DFT results

compound, symmetry, system, method, remark, result, measured
CdSnS3, R3m, "two-dimensional crystal, thickness of 2 layers", PBE+D3(BJ), -, energy of cleavage 0.48 J/m^2, -
ordered CuTe0.25S0.75, P-43m, -, r²SCAN+rVV10, -, "ωp (maximum over directions) 3.73 eV; plasma frequency anisotropy (ωp,max − ωp,min) 0.00 eV", -
SbAs, Fm-3m, -, "r²SCAN+rVV10, for the best-conducting or the mean polarisation", -, lowest plasmon excitation energy (polarization-averaged or polarized along the best-conducting direction) 5.62 eV, -
SrIrGe2, Cmcm, -, r²SCAN, -, crystallographic density Dx 8.29 g/cm³; formation energy with respect to competing phases 10 meV atom⁻¹; cohesive energy (E_coh) 4.82 eV per atom; N(EF) 0.43 per eV per atom, -
MgZn2O3, I4/mmm, uniaxial [001] strain of -1.5%, LDA, -, E_strained − E_unstrained 1.464 meV atom⁻¹; applied uniaxial stress (σ > 0 for tension) -3.271 GPa, -
In3P4H3, P63mc, -, HSE06, -, theoretical energy gap 1.95 eV, -
Mg2Cd3Hg3S8, P222, constrained to the Mg2Cd3Hg3Se8 lattice, GGA-PBE, -, me* 0.09 m_0, -
fluorite-type PtGa2, Fm-3m, under biaxial strain of -1% in the (110) plane, GGA-PBE, -, atomic volume 18.1 Å3/atom, unstrained PtGa2 (Fm-3m): volume 17.21 Å³/atom (diffraction)
CaCl2, Fm-3m, -, HSE06@PBE, -, theoretical energy gap 6.41 eV, "CaCl2 (Pnnm): band gap 10.5 eV (single crystal, XPS and quantum yield)"
ScMgIn4, P4/mmm, "wavelength: 300, thickness: 10", GGA-PBE, -, lowest principal plasma energy 5.05 eV; R(300 nm) 76 %; plasmonic figure of merit −ε′/ε″ at 300 nm 1.81; CIELAB L* 88; red–green coordinate a* 2; b* (yellowness/blueness) 3, -
Cu2PdBr4, P4/mcc, -, HSE06, -, theoretical minimum direct band gap 1.01 eV, -
Mg6AuGa2, P-62c, -, r²SCAN, -, total magnetic moment per atom 0.00 μ_B/atom, -
WPdP8, P2/c, -, r²SCAN, -, crystallographic density Dx 5.29 g/cm³; formation energy with respect to competing phases 93 meV atom⁻¹; cohesive energy (E_coh) 4.12 eV per atom; N(EF) 0.24 per eV per atom, -
MnSn2F6, Ccc2, -, a switching path (energies and Berry phases in r²SCAN), -, theoretical polarization switching field 9.3 MV/cm, -
Fe2Ga2S5, R-3m, -, r²SCAN+rVV10, -, atomic volume 18.9 Å3/atom, -
PbSb2O6, P-31m, -, r²SCAN+rVV10, -, total magnetic moment per atom 0.00 μ_B/atom, -
Cs2CuBi, Cmcm, -, HSEsol, -, ΔHf -0.31 eV per atom, -
ordered In0.25Al0.75N, P3m1, -, GGA-PBEsol, without LO-TO splitting, highest Γ-point phonon frequency 807 1/cm, -
Li2TiV2O6, C2/m, -, r²SCAN+U, -, total magnetic moment per atom 0.00 μ_B/atom, -
MgSnO3, C2/m, -, r²SCANh, -, ΔHf -2.24 eV per atom, -
NaTl-type LiZn, Fd-3m, -, r²SCAN, -, atomic volume 14.2 Å3/atom, volume 15.14 Å³/atom (diffraction)
Rb2PdTe2, Immm, -, r²SCAN+rVV10, -, crystallographic density Dx 5.12 g/cm³; formation energy with respect to competing phases -31 meV atom⁻¹; cohesive energy (E_coh) 3.16 eV per atom, -
Pd2AuSbSn, P3m1, -, r²SCAN, -, ΔHf -0.29 eV per atom, -
B2 CoAl, Pm-3m, +2% uniaxial strain along [001], GGA-PBEsol, doubtful, average band velocity magnitude at EF 2.909 10⁵ m/s, -